Calculations on Nb2CS2 [R-3m] (uniaxial strain ε = +1.6% along [11-20]) with LDA yield an electronic density of states near the Fermi level (within about 0.2 eV) of 0.331 states/eV per atom.

With r2SCAN-L, we obtain for SnPd3 [Pmmn] a volume of 16 Å^3/atom. As measured, SnPd3 (Pm-3m) has a volume of 15.71 Å³/atom (diffraction).

With r2SCAN, we obtain for the (001) surface of Zn2(NH2)F3 [Pmmn] a surface ionisation energy of 6.1 eV.

Calculations on TiVCP [P63mc] with r2SCAN yield a DOS at the Fermi level of 0.21 per eV per atom.

Calculations on amorphous W/Si-doped In2O3 (13 cation % W and 8 cation % Si) with r2SCAN+rVV10 (remark: a learned potential made the glass) yield a Cahill minimum lattice thermal conductivity at 300 K of 0.82 W m⁻¹ K⁻¹, a Cahill-Pohl lower limit to the thermal conductivity at high T of 0.90 W m⁻¹ K⁻¹, a longitudinal acoustic velocity of 4.50 km/s and a shear wave velocity of 2.30 km/s.

Calculations on fcc Ir [Fm-3m] with revPBE+D3 yield a longitudinal elastic wave velocity of 5.63 km/s, a shear wave velocity of 3.32 km/s and a Debye temperature (Θ_D) of 453 K. Experiment gives it a longitudinal speed of sound of 5285 m/s, or 5.285 km/s (polycrystal, 293 K), a transverse speed of sound of 3050 m/s (fcc) and a Debye temperature of 420 K (calorimetric, limit T to 0 K).

With r2SCAN, we obtain for Sc4SiCBi [Cmcm] a B_0 of 87 GPa.

With r2SCAN, we obtain for KAs4O6N3 [P6/mmm] an elastic stiffness constant C11 of 155 GPa, an elastic stiffness constant C12 of 62.0 GPa, an elastic stiffness constant C13 of 8.5 GPa, an elastic stiffness constant C33 of 29.1 GPa and an elastic stiffness constant C44 of 1.5 GPa.

With r2SCAN+rVV10, we obtain for Sn(110) on a NaScO2(10-14) substrate, coincidence cell 2 (remark: this method failed a lab check: work of separation) a work of separation of 0.493 J m-2.

Calculations on stannite CdAg2GeSe4 with r2SCAN+rVV10 yield a B_0 of 55 GPa.

With r2SCAN+rVV10 and r2SCAN, we obtain for AlGeTe [R-3m] a Frohlich constant for electrons of 0.076, a polaron binding energy for electrons of 2.7 meV, an electron polaron effective mass of 0.090 mₑ, a Fröhlich electron-phonon coupling parameter for holes of 0.169, a polaron binding energy for holes of 6.0 meV and a hole-polaron mass m_pol of 0.32 mₑ.

With r2SCAN+rVV10, we obtain for RuCu2S3 [C2/m] a magnetization M of 0.0 Bohr magnetons per atom.

With r2SCAN+rVV10 with HSE06 band edges, we obtain for O on As's site in zinc-blende InAs [F-43m] (in the growth that favours it most) (remark: further charges may be stable) a ΔE_f(q = +1) with the Fermi energy at the VBM of 1.24 eV.

With r2SCAN, we obtain for LaZr2Ga2 [I4/mmm] a bare Drude plasma energy of 3.96 eV, a smallest principal value of unscreened ħω_p of 3.73 eV, a ħω of the lowest plasmon of 13.55 eV, a solar-weighted absorptance of an optically thick sample of 47 %, a light transmittance τ_v of a 10 nm layer of 28 % and a hyperbolic window width of 0.00 eV.

With r2SCAN, we obtain for PdY [Cmcm] a volume of 22 Å^3/atom.

With PET-MAD-S 1.6 (machine-learned potential), we obtain for AlB4N5 [I-4] (+3% [001] uniaxial strain, lateral dimensions fixed) an E(ε) − E(0) of 11.53 meV per atom and a tension-positive uniaxial stress of 17.77 GPa.